Experimental results

Task: give the experimental result for K2IrBr6 (P4/mnc, Z = 2, 140 K, synchrotron powder XRD).
Answer: cell volume 536.7 Å³, or 29.82 Å³ per atom

Q: What cell volume has been measured for LiMnO2 (Pmmn, 8 atoms per cell, diffraction)?
A: 74.07 Å³, or 9.26 Å³ per atom.